| Crystal | Space group | System | Functional | Remark | Result | observed |
|---|---|---|---|---|---|---|
| Sm3GaS6 | Pnnm | (010) surface | r2SCAN meta-GGA | - | surface energy 0.7 J/m² | - |
| SrGe₄O₉ | P321, trigonal | - | r2SCAN meta-GGA | - | thermal expansion at 300 K (a) 6.8 ppm/K; thermal expansion at 300 K (b) 6.8 ppm/K; thermal expansion at 300 K (c) 4.7 ppm/K | - |
| Pt₄B | R3̄m, rhombohedral | - | r2SCAN meta-GGA | - | field gradient's asymmetry (B) 0.00 | - |
| NaBaPuCl₆ | P3̄1c, trigonal | - | r2SCAN+rVV10 | - | site moments (Pu) 4.71 μB | - |
| amorphous Ge50S50 | - | - | r2SCAN+rVV10 | a learned potential made the glass | density 3.679 g/cm³; Young's modulus 35.217 GPa; mean coordination 2.960; mean bond length 2.372 Å; formation energy -0.165 eV/atom | - |
| Cd₃Y₆Al₂In | Immm, orthorhombic | - | PET-OMat-S (machine-learned potential) | - | bulk modulus 58 GPa | - |
| MnTi₂S₄ | C2/m, monoclinic | pressurized to 2 GPa | PBEsol+DMFT | - | largest lasting moment of a d shell in the paramagnet 3.255 μB; largest instantaneous moment of a d shell 3.485 μB | - |
| YCu4Si3 | P4/mmm | - | r2SCAN meta-GGA | - | wavelength (dip in reflectance) 520 nm; reflectance (dip in reflectance) 37 % | - |
| SrAu₂Ga | Pnma, orthorhombic | - | r2SCAN meta-GGA | - | field gradient Vzz (Sr) -3.43 ×10²¹ V/m²; field gradient's asymmetry (Sr) 0.81; quadrupole coupling size (Sr) 25.3 MHz; highest NQR line (Sr) 3.98 MHz; field gradient Vzz (Ga) 5.85 ×10²¹ V/m²; field gradient's asymmetry (Ga) 0.16 | - |
| RbGa₃P₆O₂₀ | C222₁, orthorhombic | - | r2SCAN meta-GGA | - | electron density of states mass 0.55 m_e; effective density of conduction states at 300 K 1e+19 per cm³; distance to the next conduction band 0.73 eV; hole mass 10 m_e; hole density of states mass 11 m_e; effective density of valence states at 300 K 9e+20 per cm³ | - |
| Rb₂Zn₃PuF₁₂ | C2/m, monoclinic | - | r2SCAN+U | - | nearest neighbours (Zn–F) 1.98 Å; nearest neighbours (Pu–F) 2.25 Å; nearest neighbours (Rb–F) 2.74 Å | - |
| La2Ti2O7 | Cmc21 | - | r2SCAN+rVV10 | - | volume 13 Å³ per atom | La2Ti2O7 (P21): volume = 12.65 Å³/atom (diffraction) |
| Pt₂CuGe | Cmcm, orthorhombic | - | r2SCAN meta-GGA | - | elastic constant (C11) 205 GPa; elastic constant (C12) 178 GPa; elastic constant (C13) 126 GPa; elastic constant (C22) 250 GPa; elastic constant (C23) 142 GPa; elastic constant (C33) 376 GPa | - |
| Sc₃Zr₃MnSb₂ | P6̄2m, hexagonal | - | r2SCAN meta-GGA | - | sizes of spin moments (with spin-orbit coupling, Sc) 0.22 μB; sizes of spin moments (with spin-orbit coupling, Zr) 0.16 μB; sizes of spin moments (with spin-orbit coupling, Mn) 3.27 μB; net spin moment (with spin-orbit coupling) 1.30 μB per formula unit | - |
| PrNbO4 | C2/c | - | HSE06 hybrid DFT | 4f levels left out | calculated least direct gap 5.43 eV | - |
| ordered Sr₀.₅Ca₀.₅Te₂ | P4/nbm, tetragonal | - | sX-LDA | - | calculated smallest direct gap 1.406 eV | - |